Computed values

Be2 Pd1 S3 (P-4m2, #115), temperature: 300; Boltzmann equation in r²SCAN; r2SCAN BTE lattice thermal conductivity at room temperature, averaged over x, y and z 38.66 W/m·K
As3 Li7 Na2 (I4/mmm, #139); DFT-PBEsol; V/N 15.5 Å3/atom
Ag3 Pd2 Sr1 (Cmmm, #65); phonons alone in PBEsol, at 300 K; electronic mean free path ℓ at room temperature 23.8 nm
willemite-II trisilicon tetranitride, neutral H interstitial, 28-atom cell; DFT-PBEsol; theoretical widest gap in the density of states around EF 3.864 eV; theoretical HOMO-LUMO energy gap ΔEHL 0.000 eV; vs experiment: undoped Si3N4 (amorphous): band gap 5.0 eV (stoichiometric)
Pt3Sn on Ru(0001) at 200 °C and +2% strain; RPBE harmonic vibrations; M–CO stretching frequency of atop CO 437 cm-1; stretching frequency ν(C–O) for top-site CO 2054 cm-1
BaPb3Se4 (Pm-3m); DFT-PBEsol; heat of formation -0.89 eV atom⁻¹
Sr3Zn2O4I2 (I4/mmm); r²SCAN+rVV10; K0 46 GPa
Hg1 Na2 O2 (I4/mmm, #139), -1.5% biaxial strain in the (001) plane; DFT-r2SCAN (remark: doubtful); mh* (harmonic average over directions) 1.907 m₀
P1 Sn1 Sr1 (P4/nmm, #129); DFT-PBEsol; density of states within about 0.2 eV of the Fermi energy 0.266 states/eV per atom
Mg1 Ni5 (F-43m, #216); DFT-r2SCAN; heat of formation 0.04 eV atom⁻¹
Co2 Pd8 Si1 (P4/mmm, #123); DFT-r2SCAN; maximum local magnetic moment 2.32 μ_B; magnetic polarization J 0.00 T; absolute value of the spin polarization at EF 0.0 %; energetic preference for ferromagnetism over the lowest-lying alternative ordering -197 meV per magnetic atom
Au1 Ra1 (Pm-3m, #221); DFT-r2SCAN; intermediate-to-maximum principal plasma frequency ratio 1
As1 O4 Sb1 (P2_1/c, #14); DFT-r2SCAN; mass density 5.17 g cm⁻³; cohesive energy per atom 4.11 eV atom⁻¹
Au1 In2 (Fm-3m, #225), at 2 GPa; DFT-PBEsol; density of states within about 0.2 eV of the Fermi energy 0.337 states/eV per atom; mean Fermi velocity ⟨vF⟩ 11.54 10⁵ m/s; VRH shear modulus G 23.81 GPa; VRH Young's modulus 65.19 GPa; elastic stiffness constant C11 109.0 GPa; elastic stiffness constant C12 69.80 GPa
As3 K6 O1 Tc1 (P6_3mc, #186); DFT-r2SCAN; maximum local magnetic moment 0.72 μ_B; magnetic polarization J 0.07 T; absolute value of the spin polarization at EF 100 %; energetic preference for ferromagnetism over the lowest-lying alternative ordering 27 meV per magnetic atom
C2 Ta1 Zr1 (P4/mmm, #123); DFT-r2SCAN; V/N 12.0 Å3/atom
CsCrCl3 (cesium trichlorochromate(II)) (I4/mcm, #140); DFT-r2SCAN; V/N 25.9 Å3/atom; vs experiment: CsCrCl3 (P63mc): volume 28.38 Å³/atom (diffraction)
Al1 Li3 P2 (P-4m2, #115); LAK; heat of formation -0.81 eV atom⁻¹
Ag1 Ga1 S1 Se1 (P2_1/c, #14); DFT-PBE; heat of formation -0.40 eV atom⁻¹
CdZn2Se3 (I-4m2); PET-OMAD-S (machine-learned potential) (remark: without LO-TO splitting); highest phonon wavenumber at q = 0 (without LO–TO splitting) 215 cm-1
gray tin (elemental tin); GFN1-xTB (tight binding); VRH shear modulus G 17.62 GPa; VRH Young's modulus 48.07 GPa; elastic stiffness constant C11 74.48 GPa; elastic stiffness constant C12 50.95 GPa; elastic stiffness constant C44 23.10 GPa; isotropic Poisson ratio (VRH) 0.364; vs experiment: C11 69 GPa (cubic, single crystal), C12 29 GPa (diamond), C44 36.2 GPa (inelastic neutron scattering); Sn (I41/amd): shear modulus 19 GPa (single crystal), Young's modulus 49.9 GPa (cast), Poisson's ratio 0.34 (298 K)
Ca2 Fe1 Mo1 O6 (R3, #146); DFT-r2SCAN; mass density 4.72 g cm⁻³; signed distance to the hull of all other phases (positive above) 32 meV per atom; cohesive energy per atom 5.71 eV atom⁻¹; DOS at the Fermi level 0.19 per eV per atom
Al4 Ga1 Ge1 Sb4 (I-4, #82); PBEsol, Reuss's bound at 300 K; Reuss-averaged bulk modulus at room temperature (PBEsol) 52.7 GPa
Cd1 K2 Mg1 P2 (Ibam, #72); r²SCAN+rVV10 with independent particles and r²SCAN+rVV10's gap, where absorption reaches 1 per μm (remark: by direct transitions alone, 0.14 eV above the indirect gap); absorption onset (α = 1 μm⁻¹) 1.76 eV